Experimental results

## PbTiO3 (tetragonal perovskite, P4mm, 5 atoms per cell)
Lab-measured results
cell volume: 63.25 Å³, or 12.65 Å³ per atom

## TiInPd2 (Fm-3m, 16 atoms per cell)
Lab-measured results
cell volume: 257.9 Å³, or 16.12 Å³ per atom

## Ni2Zn3Si (eta (unfilled Ti2Ni type), Fd-3m, Z = 16)
Lab-measured results
cell volume: 1231 Å³, or 12.83 Å³ per atom

## LiTl (Pm-3m, 2 atoms per cell, diffraction)
Lab-measured results
cell volume: 40.53 Å³, or 20.27 Å³ per atom

## CsHoCdTe3 (Cmcm, 24 atoms per cell, 293 K, diffraction)
Lab-measured results
cell volume: 881.3 Å³, or 36.72 Å³ per atom

## TaPbSe2 (P-6m2, 4 atoms per cell, diffraction)
Lab-measured results
cell volume: 95.82 Å³, or 23.96 Å³ per atom

## BaCoSO (Cmcm, 16 atoms per cell, X-ray powder diffraction)
Lab-measured results
cell volume: 310.7 Å³, or 19.42 Å³ per atom

## SrZnF4 (I41/a, Z = 4, diffraction)
Lab-measured results
cell volume: 346 Å³, or 14.42 Å³ per atom

## TiS (TiS (R9,9) type, R-3m, hexagonal axes, Z = 9)
Lab-measured results
cell volume: 268.4 Å³, or 14.91 Å³ per atom

## CsC4O2N2H3S (C2/m, Z = 4, 300 K, diffraction)
Lab-measured results
cell volume: 715.1 Å³, or 13.75 Å³ per atom

## Ba3Sn2S7 (P21/c, Z = 4, diffraction)
Lab-measured results
cell volume: 1378 Å³, or 28.70 Å³ per atom

## BaAu2 (P6/mmm, Z = 1, diffraction)
Lab-measured results
cell volume: 82.32 Å³, or 27.44 Å³ per atom

## C7H12O2 (P21, 42 atoms per cell, 150 K, diffraction)
Lab-measured results
cell volume: 362.7 Å³, or 8.64 Å³ per atom

## Ba2TbIrO6 (Fm-3m, 40 atoms per cell, diffraction)
Lab-measured results
cell volume: 589.5 Å³, or 14.74 Å³ per atom

## CaMnP2O7 (P-1, Z = 2, diffraction)
Lab-measured results
cell volume: 259.8 Å³, or 11.81 Å³ per atom

## ZnLiN (C1 type, F-43m, 12 atoms per cell, ordered)
Lab-measured results
cell volume: 116.9 Å³, or 9.74 Å³ per atom

## DyAs (NaCl structure, Fm-3m, Z = 4)
Lab-measured results
cell volume: 194 Å³, or 24.26 Å³ per atom

## WSe2 (hexagonal, P63/mmc, Z = 2)
Lab-measured results
cell volume: 120.9 Å³, or 20.16 Å³ per atom

## Nb6Co16Si7 (Th6Mn23 type (G phase), Fm-3m, 116 atoms per cell)
Lab-measured results
cell volume: 1424 Å³, or 12.28 Å³ per atom

## SmTiGe (I4/mmm, 12 atoms per cell, diffraction)
Lab-measured results
cell volume: 257.9 Å³, or 21.49 Å³ per atom

## MnBi (LTP (low-temperature phase), hexagonal, P63/mmc, Z = 2, polycrystal, 298 K, annealed melt-spun ribbon, XRD Rietveld refinement)
Lab-measured results
cell volume: 97.38 Å³, or 24.34 Å³ per atom

## ZrCr2 (Fd-3m, 24 atoms per cell, diffraction)
Lab-measured results
cell volume: 375.6 Å³, or 15.65 Å³ per atom

## AsH7C2O2 (C2/c, Z = 8, 200 K, diffraction)
Lab-measured results
cell volume: 937.7 Å³, or 9.77 Å³ per atom

## TlBr (CsCl type, Pm-3m, Z = 1, 298 K)
Lab-measured results
cell volume: 62.57 Å³, or 31.29 Å³ per atom